ordered AlAs0.5P0.5 (space group R-3m) was studied in DFT (PBEsol) (remark: without LO-TO splitting), where its highest Γ-point phonon frequency equals 324 cm-1.
Within r2SCAN+rVV10, plumbous iodide (PbI2) (space group P21/m) (remark: without LO-TO splitting) is found to have a highest Γ-point phonon frequency of 106 cm-1. Experimentally, PbI2 (P-3m1) has a highest zone-centre phonon of 93.97 cm⁻¹ (film, Raman spectroscopy).
Within r2SCAN+rVV10, SbTeCl (space group Pnma) (remark: without LO-TO splitting) is found to have a highest Γ-point phonon frequency of 212 cm-1.
Within PET-OMAD-S (machine-learned potential), intermetallic TiAgIrAl (space group F-43m) (remark: without LO-TO splitting) is found to have a highest Γ-point phonon frequency of 283 cm-1.
Within DFT (PBEsol), β-SrCN2 (space group R-3m) (remark: without LO-TO splitting) is found to have a highest Γ-point phonon frequency of 2045 cm-1.
Within r2SCAN+D4, bismuth(III) bromide (BiBr3) (space group P21/c) (remark: without LO-TO splitting) is found to have a highest Γ-point phonon frequency of 188 cm-1.
calcium nickel phosphide (CaNi2P2) (space group I4/mmm) was studied in PET-OMAD-S (machine-learned potential) (remark: without LO-TO splitting), where its highest Γ-point phonon frequency equals 373 cm-1.
Nb2ZrO6F2 (space group Cm) was studied in r2SCAN+rVV10 (remark: without LO-TO splitting), where its highest Γ-point phonon frequency equals 869 cm-1.